First-principles data

F3Mg3N [Pm-3m], +2.4% (111) biaxial strain, out-of-plane dimension fixed
functional: HSE06@PBE
calculated E_g (direct): 4.817 eV

C2SiTi [P3m1]
functional: HSE
calculated E_g (direct): 1.732 eV

O8SiSn2Ti [Cmm2]
functional: GGA-PBE
calculated E_g (direct): 1.869 eV

zinc-blende cadmium(II) telluride [F-43m]
functional: GW (G0W0 from PBEsol)
calculated E_g (direct): 1.386 eV
experiment: band gap 1.5 eV (zinc blende)

InO6Sc3 [Pm], at 8 GPa
functional: r²SCAN
calculated E_g (direct): 3.473 eV

half-Heusler lithium zinc arsenide, at 12 GPa
functional: HSE06@PBE
calculated E_g (direct): 2.422 eV
experiment: LiZnAs (F-43m) at ambient pressure: band gap 1.51 eV

lithium indate (LiInO2) [I41/amd], biaxial ε_∥ = +2%, (001) plane
functional: GLLB-SC
calculated E_g (direct): 4.481 eV

indium(II) selenide (InSe), nanosheet, parallel-stacked bilayer, Se on top of Se
functional: PBE+D3
calculated E_g (direct): 1.221 eV

cubic aluminum monophosphide, biaxial ε_∥ = -1%, (001) plane
functional: revPBE+D3
calculated E_g (direct): 3.559 eV
experiment: unstrained AlP (zincblende, F-43m): smallest direct gap 3.63 eV (4 K, optical)

antifluorite dimagnesium silicide, +1% (110) biaxial strain, out-of-plane dimension fixed
functional: LDA
remark: doubtful: the gap is so narrow that the bands may be crossed or inverted
calculated E_g (direct): 1.821 eV
experiment: unstrained Mg2Si (Fm-3m): smallest direct gap 2.17 eV (roughly, at 77 K, by reflectivity)

arsenic (As) [Cmce], nanosheet, 1 ML
functional: PBE+D3
calculated E_g (direct): 0.721 eV
experiment: bulk As (black arsenic, Cmce): band gap 0.3 eV (direct, bulk)

AsF4Na [R-3m]
functional: HSE06@PBE
calculated E_g (direct): 5.366 eV

AsB2Sb [R3m]
functional: GGA-PBE
calculated E_g (direct): 1.463 eV

diarsenic triselenide (As2Se3), nanosheet
functional: HSE06@PBE
remark: doubtful: the step to a band edge, which was taken from another method's bands, may not hold here
calculated E_g (direct): 1.379 eV

ZnTe [F-43m], -0.5% biaxial strain in the (110) plane
functional: PBEsol+D3(BJ)
calculated E_g (direct): 1.447 eV
experiment: unstrained ZnTe (F-43m): band gap 2.26 eV (298 K)

zinc tin trioxide (ZnSnO3) [P2/c], biaxial ε_∥ = -1%, (001) plane
functional: r²SCAN
remark: doubtful: the gap is so narrow that the bands may be crossed or inverted
calculated E_g (direct): 0.050 eV
experiment: unstrained ZnSnO3 (R-3): optical gap 3.7 eV (at an unstated temperature, by optical absorption)

Cl6Li2Pt [Fm-3m]
functional: r²SCAN
calculated E_g (direct): 1.875 eV

antifluorite Rb2S [Fm-3m], at 4 GPa
functional: GGA-PBEsol
calculated E_g (direct): 3.013 eV

cubic dilithium sulfide
functional: GW (G0W0 from PBE)
calculated E_g (direct): 6.158 eV

Si2N2O [Cmc21], at 8 GPa
functional: HSE06@PBE
calculated E_g (direct): 7.167 eV

C2HfSi [R3m], biaxial ε_∥ = +2.4%, (0001) plane
functional: HSE
calculated E_g (direct): 2.237 eV

silver hydrogen difluoride (AgHF2) [R-3m]
functional: HSE06@PBE
calculated E_g (direct): 3.527 eV

N2Sr2Zn [I4/mmm], at 20 GPa
functional: HSE06@PBE
calculated E_g (direct): 1.660 eV

GeIn4O8 [C2/m]
functional: rSCAN
calculated E_g (direct): 1.902 eV

rhombohedral germanium(II) telluride, at 2 GPa
functional: HSE06@PBE
calculated E_g (direct): 0.845 eV

MoSSe, sheet, two layers, turned 180°, S over Se
functional: HSE
calculated E_g (direct): 1.604 eV

B3 aluminium antimonide(110) slab, 8.7 Å thick
functional: HSE06@PBE
calculated E_g (direct): 1.808 eV
experiment: bulk AlSb (F-43m): smallest direct gap 2.22 eV (300 K, optical)

Ruddlesden-Popper distrontium titanate, at 15 GPa
functional: GW (G0W0 from PBE)
calculated E_g (direct): 4.103 eV

LiC [Immm], at 4 GPa
functional: HSE06@PBE
calculated E_g (direct): 4.436 eV

ordered InSe0.5S0.5 [Pmn21], at 2 GPa
functional: AM05
calculated E_g (direct): 1.316 eV

Bi4PO4I [C2/m], +1.5% biaxial strain in the (001) plane
functional: GGA-PBEsol
calculated E_g (direct): 0.313 eV

rock-salt caesium fluoride [Fm-3m], biaxial ε_∥ = -1%, (001) plane
functional: HSE06@PBE
calculated E_g (direct): 7.675 eV